{"compound": "Ni5Pb", "space_group": "Cmmm", "method": "DFT-HSE06", "remark": "doubtful: it relaxed to a cell whose proportions differ from the given one's by over 8%", "volume [Å³/atom]": 13.3}
{"compound": "PtBrCl3", "space_group": "Cc", "method": "r²SCAN+rVV10", "volume [Å³/atom]": 24.7}
{"compound": "Na3AlF6", "space_group": "P2_1/c", "experiment": "volume 11.72 Å³/atom (diffraction)", "method": "r²SCAN+rVV10", "volume [Å³/atom]": 11.2}
{"compound": "CaTe", "space_group": "R-3m", "experiment": "CaTe (Fm-3m): volume 31.93 Å³/atom (diffraction)", "method": "DFT (LDA)", "volume [Å³/atom]": 39.0}